r2SCAN + SOC run on Sr2WN3 (No. 2) (remark: The undoped crystal's own electrons and holes change the coefficient by 10 μV/K or more up to 10¹⁹ per cm³ at 900 K, and the second set's often at heavier doping and lower temperature too. Those values, of which some even have their sign reversed, hang on the gap, and on giving electrons and holes the same relaxation time. r2SCAN usually makes a gap too narrow. HSE06 gives these bands a gap of 1.71 eV) finished: S (undoped, τ ∝ 1/DOS, 600 K) = -983 μV/K, S (undoped, τ ∝ 1/DOS, 900 K) = -667 μV/K
r2SCAN meta-GGA run on Li2PaPd5 (No. 139) finished: volume-normalised absorption cross-section of a small spherical particle in water over 400–700 nm = 11 μm²/μm³, volume-normalised absorption cross-section of a small spherical particle in water over 700–1350 nm = 3.7 μm²/μm³
HSE06 hybrid DFT run on C16H36N4NiO4P2S4 (P-1) finished: calculated E_gap = 3.4 eV
r2SCAN+rVV10 run on CrTe2 (No. 64) finished: Cr-3d N(E_F) per eV per Cr atom = 0.34, Te-5s N(E_F) per eV per Te atom = 0.013, Te-5p N(E_F) per eV per Te atom = 0.46
RPA@r2SCAN run on zinc-blende GaN (F-43m) finished: energy relative to wurtzite = 5.21 meV per atom
HSE12s run on ZrCuIn (No. 186) finished: lowest ω_opt(Γ) (< 0 if imaginary) = 103.8 cm⁻¹
r2SCAN meta-GGA run on Zr3Tc2Cu (No. 123) finished: Zr-4d N(E_F) per eV per Zr atom = 0.80, Tc-4d N(E_F) per eV per Tc atom = 0.42, Cu-3d N(E_F) per eV per Cu atom = 0.26
TM run on LuYO4 (Cm), (010) surface, 5.4 Å film finished: surface ionization energy = 3.8 eV
GGA-PBEsol run on Co3Ga2Ge (Cmmm), +3.6% shear strain between [100] and [001] finished: lowest ω_opt(Γ) (< 0 if imaginary) = 97.60 cm⁻¹
r2SCAN meta-GGA run on Ba2Pt4CuSn3 (No. 115) finished: spectral width of the hyperbolic regime = 0.00 eV, ⟨ε_2^inter⟩ (800–2500 nm) = 30
r2SCAN+rVV10 with HSE06 band edges run on Cu(001) on MgF2(110) (rutile structure) finished: electron barrier height = 2.79 eV
r2SCAN+rVV10 run on ZnSn0.5Ge0.5As2 (I-42d), random alloy finished: mixing enthalpy = 6.9 meV per atom, interaction parameter of mixing Ω_mix = 0.110 eV per shared site, calculated density = 5.47 g/cc, excess volume over the linear Vegard interpolation between end members = 0.1 %
r2SCAN meta-GGA run on V6AuSn (No. 200) (remark: With all its spins parallel, the crystal lies 49 meV per spin above this order in r2SCAN, which is far less than in the model. So its spins don't follow the model, and none of these values can be relied on) finished: asymptotic Curie temperature = -1060 K
r2SCAN meta-GGA run on La2Zn2Al (C2/m) finished: aluminum electric field gradient (V_zz) = 0.63 ×10²¹ V/m², aluminum electric field gradient (EFG) asymmetry parameter = 0.84, size of the Al NMR quadrupolar coupling C_Q = 2.25 MHz, highest ν_NQR(Al) = 0.609 MHz
r2SCAN meta-GGA run on Na3Li2SbO5 (No. 12) finished: average volume of sodium atoms by Bader partitioning = 8.6 Å3, average volume of lithium atoms by Bader partitioning = 3.4 Å3, average volume of antimony atoms by Bader partitioning = 9.3 Å3, average volume of oxygen atoms by Bader partitioning = 17.2 Å3
r2SCAN meta-GGA run on cubic ReO3 finished: Drude plasma frequency = 5.86 eV, root mean square (RMS) electron velocity on the Fermi surface = 9.06 ×10⁵ m/s, ρ·λ = 13.0 ×10⁻¹⁶ Ω m²; vs experiment: plasma energy = 5.5 eV (by Drude analysis of optical data, on a bulk sample)
r2SCAN meta-GGA run on Ca2IrAu3Ga4 (P-4m2) finished: Drude plasma frequency = 4.63 eV, root mean square (RMS) electron velocity on the Fermi surface = 6.79 ×10⁵ m/s, ρ·λ = 16.4 ×10⁻¹⁶ Ω m², ω_p,min = 3.03 eV, highest plasma frequency ω_p in any direction = 5.25 eV, figure of merit ρλ along the optimal transport axis = 12.9 ×10⁻¹⁶ Ω m²
r2SCAN meta-GGA run on SrZn2Sn2 (No. 11) finished: ΔH_f = -0.4 eV per atom
r2SCAN meta-GGA run on Mg4AgAu15 (No. 123) finished: N(E_F) = 0.27 per eV per atom
r2SCAN meta-GGA run on Ba2Ag3Zn4Ga (No. 115) finished: mean Bader effective charge Q_B of Ba = 1.26 e, mean Bader effective charge Q_B of Ag = -0.61 e, mean Bader effective charge Q_B of Zn = -0.09 e, mean Bader effective charge Q_B of Ga = -0.35 e
r2SCAN meta-GGA run on MgLi2SnTe4 (No. 82), at 2 GPa finished: lowest ω_opt(Γ) (< 0 if imaginary) = 39.90 cm⁻¹
r2SCAN+rVV10 run on DySBr (No. 59) (remark: 4f moments left out) finished: net magnetization = 0.0 μB per atom
r2SCAN+rVV10 run on C9H15N5O3 (No. 2) finished: electron effective mass m* = 5.30 m_0
r2SCAN+rVV10 run on RbTiBr5 (Imm2) finished: ΔH_f = -1.5 eV per atom
r2SCAN meta-GGA run on Hg4SSe2Te (No. 160), on the lattice of Cd4SSe2Te finished: average nearest-neighbor distance = 2.638 angstrom, ⟨d⟩ from the Hg site to its 4 NNs = 2.677 angstrom
r2SCAN meta-GGA run on Nb5S2 (No. 15) finished: ρλ product along the least favorable axis = 32.3 ×10⁻¹⁶ Ω m²
HSE06 hybrid DFT run on AgTlSe (No. 62), -1.6% biaxial strain in the (010) plane finished: calculated smallest valence-to-conduction band gap at the same k-point = 1.178 eV, strain energy E_s = 1.833 meV per atom, average in-plane stress (tensile positive) = -0.752 GPa
r2SCAN+rVV10 run on Cu2ZnGeTe4(001) [I-4] with a LaPd3(100) [Pm-3m] overlayer (remark: this method failed a lab check: work of separation) finished: ideal work of separation = 2.36 J/m2
r2SCAN+rVV10 run on (110)-oriented MgHg2CdSe4 surface (No. 121), Hg2Se2-terminated, with MgCdSe2 beneath, from the bulk band edges finished: surface ionization energy = 6.1 eV
r2SCAN meta-GGA run on (001)-oriented CaMnSi surface (No. 129), Ca-terminated, with Si beneath, from the bulk band edges finished: surface ionization energy = 2.3 eV
r2SCAN meta-GGA run on MgZnSn2Sb4 (I-4), 3 + 3 superlattice finished: average volume per atom = 33 Å³/atom
r2SCAN meta-GGA run on PrGa (No. 63) finished: N(E_F) = 0.82 per eV per atom